Simulation summary

## Ba2Cu3AgO4 in No. 12, [010] axis strained uniaxially by +2%
r2SCAN results
remark: without LO-TO splitting
highest-frequency Γ mode without LO–TO splitting: 627 cm⁻¹

## NpPt in No. 63, +2% biaxial strain parallel to (001)
PET-OMat-S (machine-learned potential) results
remark: without LO-TO splitting
highest-frequency Γ mode without LO–TO splitting: 120 cm⁻¹

## In2GaAsP2 in No. 119
PET-MAD-S 1.6 (machine-learned potential) results
remark: without LO-TO splitting
highest-frequency Γ mode without LO–TO splitting: 336 cm⁻¹

## LiPN2 in No. 122
r2SCAN results
remark: without LO-TO splitting
highest-frequency Γ mode without LO–TO splitting: 1061 cm⁻¹

## Cs2Ga2As2O7 in No. 44
r2SCAN results
remark: has imaginary modes; without LO-TO splitting
highest-frequency Γ mode without LO–TO splitting: 835 cm⁻¹

## Cu6InSn in No. 187
MACE-MPA-0 (machine-learned potential) results
remark: without LO-TO splitting
highest-frequency Γ mode without LO–TO splitting: 196 cm⁻¹

## CdMnS2 in No. 25
PBEsol results
remark: not the ground state; without LO-TO splitting
highest-frequency Γ mode without LO–TO splitting: 305 cm⁻¹

## HfZr2TiN4 in P-6m2
PBEsol results
remark: without LO-TO splitting
highest-frequency Γ mode without LO–TO splitting: 666 cm⁻¹

## Bi2Al4O9 in No. 55
r2SCAN results
remark: without LO-TO splitting
highest-frequency Γ mode without LO–TO splitting: 926 cm⁻¹
observed: highest zone-centre phonon 922 cm⁻¹ (powder, FTIR absorption peak)

## C14H10MnN6Ni in No. 12
r2SCAN+rVV10 results
remark: has imaginary modes; without LO-TO splitting
highest-frequency Γ mode without LO–TO splitting: 3194 cm⁻¹

## CoSn2 in No. 140, [100] axis strained uniaxially by +1.2%
r2SCAN results
remark: without LO-TO splitting
highest-frequency Γ mode without LO–TO splitting: 224 cm⁻¹

## half-Heusler ScRhTe
PET-OMAD-S (machine-learned potential) results
remark: without LO-TO splitting
highest-frequency Γ mode without LO–TO splitting: 217 cm⁻¹

## Li3RhH6 in No. 62
r2SCAN results
remark: has imaginary modes; without LO-TO splitting
highest-frequency Γ mode without LO–TO splitting: 2109 cm⁻¹

## Tl3Ca2USe6 in No. 12
r2SCAN+rVV10 results
remark: without LO-TO splitting
highest-frequency Γ mode without LO–TO splitting: 204 cm⁻¹

## CuTl3Sb2Te2 in P-4m2, on the lattice of CuIn3Sb2Te2
r2SCAN results
remark: without LO-TO splitting
highest-frequency Γ mode without LO–TO splitting: 168 cm⁻¹

## Cd5ZnSSe5 in No. 146, -0.5% biaxial strain parallel to (0001)
Stillinger-Weber (force field) results
remark: without LO-TO splitting
highest-frequency Γ mode without LO–TO splitting: 356 cm⁻¹

## LiMnAsO4 in Pnma
r2SCAN+U results
remark: without LO-TO splitting
highest-frequency Γ mode without LO–TO splitting: 882 cm⁻¹

## CuB2S4O16 in P-1
r2SCAN results
remark: without LO-TO splitting
highest-frequency Γ mode without LO–TO splitting: 1381 cm⁻¹

## Fe2AlSi in P4/mmm
PBEsol results
remark: without LO-TO splitting
highest-frequency Γ mode without LO–TO splitting: 386 cm⁻¹

## Cu3Sn in No. 194, +1% biaxial strain parallel to (0001)
r2SCAN results
remark: without LO-TO splitting
highest-frequency Γ mode without LO–TO splitting: 225 cm⁻¹

## AlTi2BiO6 in No. 107
PET-OMat-S (machine-learned potential) results
remark: without LO-TO splitting
highest-frequency Γ mode without LO–TO splitting: 950 cm⁻¹

## double perovskite Sr2GdRuO6
r2SCAN results
remark: without LO-TO splitting
highest-frequency Γ mode without LO–TO splitting: 745 cm⁻¹

## W2Cu3Zn in P4/mmm
PET-OMat-S (machine-learned potential) results
remark: without LO-TO splitting
highest-frequency Γ mode without LO–TO splitting: 228 cm⁻¹

## LaFeGa5 in No. 123
HSE06 results
remark: not the ground state; doubtful; without LO-TO splitting
highest-frequency Γ mode without LO–TO splitting: 243 cm⁻¹